Simulation summary

Ag<sub>6</sub>TeSe<sub>6</sub> [R-3m] by r2SCAN+SOC → formation energy per atom 0.0 eV per atom
IrGe [Pnma] by LDA (remark: doubtful: it includes the strain energy of another functional's geometry) → formation energy per atom -0.3 eV per atom; vs observed: formation enthalpy -66.2 kJ/mol (by direct synthesis calorimetry)
C<sub>6</sub>H<sub>8</sub>Cl<sub>2</sub>N<sub>2</sub>Ni [P2/c] by HSE06 (remark: doubtful: it includes the strain energy of another functional's geometry) → formation energy per atom -0.3 eV per atom
CsBiF<sub>4</sub> [Cmcm] by r2SCAN → formation energy per atom -2.7 eV per atom
BaPb<sub>2</sub>P<sub>2</sub> [R-3m] by r2SCAN+rVV10 → formation energy per atom -0.6 eV per atom
RbRaBi [P6<sub>3</sub>/mmc] by r2SCAN+rVV10 → formation energy per atom -0.9 eV per atom
NaInSn<sub>2</sub> [P2<sub>1</sub>2<sub>1</sub>2<sub>1</sub>] by r2SCAN → formation energy per atom -0.2 eV per atom
Tl<sub>4</sub>ZnNb<sub>2</sub>O<sub>8</sub> [C2/m] by HSE06 → formation energy per atom -1.7 eV per atom